First-principles data

cubic NaNb<sub>3</sub>O<sub>8</sub> (Ia-3) | HSE06 hybrid DFT | theoretical band gap 3.9 eV
orthorhombic LaNb<sub>2</sub>O<sub>7</sub>Rb<sub>2</sub> (Cmcm) | HSE06 hybrid DFT | theoretical band gap 0.0 eV
cubic CaGeIn<sub>2</sub> (Fm-3m) | vdW-DF-C09 | theoretical band gap 0.0 eV
tetragonal Hf<sub>2</sub>Sb (I4/mmm) | r2SCAN meta-GGA | theoretical band gap 0.0 eV
rhombohedral NiS<sub>2</sub> (R-3m) | r2SCAN+rVV10 | theoretical band gap 0.0 eV; vs experiment: NiS2 (vaesite, Pa-3): band gap = 0.27 eV (300 K, approximate value)
triclinic AlF<sub>6</sub>Pd (P-1) | HSE06 hybrid DFT | theoretical band gap 2.9 eV
monoclinic Cu<sub>2</sub>ScTe<sub>4</sub>Y (P2/m) | HSE06 hybrid DFT | theoretical band gap 0.8 eV
rhombohedral ordered Mg<sub>0.25</sub>Hg<sub>0.75</sub>S (R3m) | GW (G₀W₀@r2SCAN) | theoretical band gap 0.8 eV
monoclinic BiSSbTe<sub>2</sub> (Cm) | HSE06+D3(BJ) | theoretical band gap 0.8 eV
trigonal Cl<sub>6</sub>GaLiZr (P-31c) | HSE06 hybrid DFT | theoretical band gap 3.0 eV
triclinic C<sub>13</sub>H<sub>10</sub>CdFNO<sub>5</sub> (P-1) | HSE06 hybrid DFT | theoretical band gap 4.3 eV
trigonal F<sub>6</sub>MgSnV (P-31c) | HSE06 hybrid DFT | theoretical band gap 3.1 eV
tetragonal CoCrTi<sub>2</sub> (P4/mmm) | r2SCAN meta-GGA | theoretical band gap 0.0 eV
TlAgPuCl5 (C2/c) | r2SCAN+rVV10 | theoretical band gap 1.1 eV
Ge10Se17F6 (C2) | HSE06 hybrid DFT | theoretical band gap 2.1 eV
MgTa2O6 (Pbcn) | HSE06 hybrid DFT | theoretical band gap 5.8 eV; vs experiment: MgTa2O6 (P42/mnm): band gap = 4.28 eV (absorption edge in optical transmission)